{"formula": "Cs2Cu7Nb3Te12", "sg": "#44", "case": "temperature: 300, bands: hse06, carriers: electrons, doping: 19", "xc": "strained cells' levels (r2SCAN, without spin-orbit coupling)", "deformation potential constant E_1 for electrons [eV]": 0.7}
{"formula": "C14H12CdN4OS2", "sg": "#15", "xc": "r2SCAN+rVV10", "pressure derivative of the band gap [meV/GPa]": -83.7, "computed band-gap deformation potential dE_g/d ln V [eV]": 1.47, "computed rate of change of the minimum vertical gap with the natural logarithm of volume [eV]": 1.47, "bulk modulus [GPa]": 17.6}
{"formula": "Li3Nb4O12", "sg": "#1", "xc": "r2SCAN and HSE06", "remark": "signs depend on the cell's orientation", "piezoelectric matrix element e21 (stress-charge form) [C/m²]": -2.17, "piezoelectric matrix element e22 (stress-charge form) [C/m²]": 2.84, "piezoelectric matrix element e23 (stress-charge form) [C/m²]": 0.15, "piezoelectric matrix element e24 (stress-charge form) [C/m²]": -3.34, "piezoelectric matrix element e25 (stress-charge form) [C/m²]": -0.37, "piezoelectric matrix element e26 (stress-charge form) [C/m²]": -0.74}
{"formula": "Ag3CuIn4Te8", "sg": "#81", "xc": "PBE0-1/3", "computed largest energy gap near the Fermi level [eV]": 2.053, "computed gap between the highest occupied and lowest unoccupied levels [eV]": 2.053}
{"formula": "TiNbC", "sg": "P3m1", "case": "P3m1 order with 25% unlike pairs", "xc": "SOGGA11", "volume per atom [Å³ per atom]": 13.9}
{"formula": "KNa2CrO4", "sg": "#121", "case": "(100)-oriented surface, 11.5 Å film", "xc": "r2SCAN", "magnetization M [Bohr magnetons per atom]": 0.12}
{"formula": "SrPtSn2", "sg": "#11", "xc": "r2SCAN", "real permittivity ε′ at 633 nm": 1.8, "imaginary permittivity ε″ at 633 nm": 12}
{"formula": "B1 potassium iodide", "xc": "r2SCAN+rVV10", "mass per unit volume [g/cc]": 3.21, "signed distance to the hull of all other phases (positive above) [meV atom⁻¹]": -277, "cohesive energy of the solid [eV/atom]": 2.88, "experiment": "density 3.114 g/cm³ (NaCl type), cohesive energy 527 kJ/mol (heats of formation)"}
{"formula": "Ca3Pd7Ga2", "sg": "R-3m", "xc": "r2SCAN", "Pd 4d orbital occupancy per atom": 9.4, "band center ε_4d − E_F of occupied Pd states [eV]": -3.03, "Ga 4s orbital occupancy per atom": 1.3, "band center ε_4s − E_F of occupied Ga states [eV]": -6.80, "Ga 4p orbital occupancy per atom": 2.2, "band center ε_4p − E_F of occupied Ga states [eV]": -3.61}
{"formula": "RhPt9Cu2", "sg": "#123", "xc": "r2SCAN", "principal component of the electric field gradient at the copper site [×10²¹ V/m²]": 0.35, "Cu-site field-gradient asymmetry parameter": 0.00, "absolute value of the nuclear quadrupole coupling constant of copper [MHz]": 1.85, "highest Cu NQR frequency [MHz]": 0.926}
{"formula": "La3CuO6", "sg": "#36", "xc": "HSE06", "computed E_g^dir [eV]": 2.21}
{"formula": "amorphous Sb34P14Te52", "xc": "r2SCAN+rVV10", "remark": "a learned potential made the glass", "harmonic specific heat at 500 K [J/g·K]": 0.219, "harmonic specific heat at 600 K [J/g·K]": 0.220}
{"formula": "Pd3FeCu2", "sg": "#123", "xc": "PBEsol", "minimum optical phonon frequency ω_min at the Γ point (imaginary modes negative) [cm⁻¹]": 109.5}
{"formula": "ScTi2V", "sg": "#123", "xc": "r2SCAN", "intraband plasma frequency [eV]": 2.90, "rms electron group velocity at E_F [×10⁵ m/s]": 2.78, "resistivity–mean free path product (ρλ) [×10⁻¹⁶ Ω m²]": 17.0, "smallest principal plasma frequency [eV]": 2.80, "largest intraband plasma frequency [eV]": 2.96, "best-axis ρλ [×10⁻¹⁶ Ω m²]": 16.0}
{"formula": "h-BN-type magnesium monoxide", "case": "temperature: 300", "xc": "r2SCAN", "κ_L along c at 300 K (r2SCAN-BTE) [W/m·K]": 128.95, "increase in κ_L from natural abundance to isotopically pure at 300 K in r2SCAN [%]": 8.2, "experiment": "MgO (Fm-3m): thermal conductivity 60 W/(m K) (295 K)"}
{"formula": "Y4GaTeS2", "sg": "#10", "xc": "r2SCAN", "ε″ (interband, 0.5 eV)": 23, "ε″ (interband, 0.75 eV)": 21, "ε″ (interband, 1 eV)": 18, "ε″ (interband, 1.25 eV)": 15, "ε″ (interband, 1.5 eV)": 13, "ε″ (interband, 2 eV)": 9.1}
{"formula": "FePt3Pd8", "sg": "#10", "xc": "PBEsol", "average distance from the Pd site to its 12 nearest neighbors [Å]": 2.737}
{"formula": "Ac2TiO5", "sg": "#14", "xc": "r2SCAN", "magnetization M [Bohr magnetons per atom]": 0.00}
{"formula": "Rb2MgI4", "sg": "I4/mmm", "xc": "r2SCAN", "computed energy gap [eV]": 3.21}
{"formula": "SrSn2F11", "sg": "#65", "xc": "r2SCAN", "E above hull [meV atom⁻¹]": 41, "cohesive energy of the solid [eV/atom]": 4.09, "mass per unit volume [g/cc]": 3.65, "formation enthalpy with spin-orbit coupling [eV/atom]": -2.801}
{"formula": "cubic zirconium pyrovanadate", "sg": "#205", "xc": "r2SCAN", "average electron effective mass [mₑ]": 0.99}
{"formula": "tantalum(IV) selenide", "sg": "#42", "case": "+1% biaxial strain in the (010) plane", "xc": "HSE06+D3(BJ)", "D(E) averaged from about 0.2 eV below to about 0.2 eV above E_F [states/eV per atom]": 0.628, "average Fermi velocity [10⁵ m/s]": 3.446, "strain energy per atom [meV atom⁻¹]": 2.974, "avg. in-plane stress (+ = tension) [GPa]": 2.334}
{"formula": "NbCoSn", "sg": "#216", "xc": "HSE06", "computed energy gap [eV]": 1.44}
{"formula": "wurtzite aluminium antimonide", "xc": "HSE06 + spin-orbit coupling", "intrinsic σ/τ at 900 K [×10¹⁸ per Ω m s]": 0.0018}